- C₈H₂₀N₆O₄S₂ (P1̄): r2SCAN+rVV10 volume per atom 8.8 Å3/atom [expt.: volume = 9.39 Å³/atom (298 K, diffraction)]
- film of tungsten(110) on pentatitanium trisilicide (101̄0): r2SCAN+rVV10 work of separation (WoS) 4.84 J/m2, W_adh (upper limit 2 × metal surface energy) 4.84 J/m2, contact angle 76 deg, interlayer distance at the interface 1.97 Å
- Sc₄CoRu₂Ga (R3̄m): r2SCAN volume per atom 16.7 Å3/atom
- Ba₃As₁₄(011) deposited on zinc monoarsenide (001): r2SCAN+rVV10 work of interfacial separation 0.17 J/m2, smallest cross-interface atomic separation 2.43 Å, interfacial dipole -0.41 eV